DFT results

We ran r²SCAN on ScTiReC₃ (P6̄m2, #187) and found that its density is 8.24 g/cm³, its cohesive energy is 7.06 eV/atom and its states at Fermi level is 0.05 per eV per atom.
We ran PBEsol on HSE06 bands + SOC on ZnSiN2 (R3m) and found that its electron mobility at 300 K (mean over directions) is 779.6 cm²/(V s), its electron mobility at 300 K (in the basal plane) is 921.5 cm²/(V s), its electron mobility at 300 K (along c) is 495.8 cm²/(V s), its electron mobility at 300 K (in the strained plane, on average) is 921.5 cm²/(V s), its electron mobility at 300 K (normal to the strained plane) is 495.8 cm²/(V s) and its hole mobility at 300 K (mean over directions) is 50.08 cm²/(V s).
We ran PBE+D4 on AlAs (-2.4% biaxial strain in the (110) plane) and found that its hole mass (harmonic mean over directions) is 0.255 m_e, its energy relative to the unstrained cell is 12.65 meV/atom and its mean in-plane stress, positive in tension is -3.713 GPa.
We ran revPBE on Pd2CuIn (P-6m2) (on the lattice of Ag2CuIn) (remark: doubtful) and found that its density of states within about 0.2 eV of the Fermi level is 0.497 states/eV per atom.
We ran r2SCAN+rVV10 on Zr₃O (P6₃22, #182) and found that its spin polarisation of the current, negative for the minority spin is 0.0 %, its root-mean-square Fermi velocity is 2.32 10⁵ m/s, its lowest plasma frequency of any direction is 1.87 eV, its resistivity times mean free path is 21.4 10⁻¹⁶ Ω m², its resistivity times mean free path, along the best axis is 11.7 10⁻¹⁶ Ω m² and its resistivity times mean free path, along the worst axis is 36.6 10⁻¹⁶ Ω m².
We ran HSE06 on CdSnI₄ (R3̄m, #166) and found that its theoretical band gap is 2.24 eV.
We ran HSE06 on La2GeI2 (P-3m1) and found that its theoretical band gap is 0.65 eV.
When IrAl₃ (C2/m, #12) (on the lattice of NiAl3) is calculated with PBEsol, the density of states within about 0.2 eV of the Fermi level is 0.368 states/eV per atom.
We ran r2SCAN+U on ZnFeGe₂O₆ (C2/c, #15) and found that its largest atomic moment is 3.48 μB, its magnetisation is 0.00 T and its lead of parallel spins over the best other order is -2 meV per magnetic atom.
When TaAl (P-3m1) is calculated with PBEsol, the lowest optical phonon at the zone centre (negative if imaginary) is -37.77 cm⁻¹.
When KAgCl₂ (P4/mmm, #123) is calculated with PBE+D4, the theoretical band gap is 1.47 eV.
When NH4Br (P-43m) is calculated with r2SCAN+D4, the magnetic moment is 0.00 μB/atom.
We ran r2SCANh on M'-LuTaO4 (P2/c) and found that its magnetic moment is 0.00 μB/atom.
We ran mBJ on MoWS₄ (P6̄m2, #187) and found that its theoretical widest gap near the Fermi level is 1.019 eV and its theoretical gap between filled and empty levels is 1.019 eV. As measured, MoWS4 (alloy, P63/mmc) has a band gap of 1.4 eV (photoluminescence at ambient conditions).
When V₂Co₁₀PdPt₃ (Pmm2, #25) is calculated with r²SCAN, the density is 11.76 g/cm³, the cohesive energy is 5.03 eV/atom and the states at Fermi level is 0.46 per eV per atom.
When K₃Ba₂Bi₃ (I4̄2m, #121) (temperature: 300) is calculated with Boltzmann equation in PET-MAD, on a structure that the potential relaxed and DFT didn't, the share of the lattice thermal conductivity that is tunnelling between modes at 300 K by the Boltzmann equation in a learned potential is 30 %, the share of the heat-carrying phonons' scattering that is by four-phonon collisions at 300 K by the Boltzmann equation in a learned potential is 18 % and the free path beyond which half of the heat is carried at 300 K by the Boltzmann equation in a learned potential is 13.9 nm.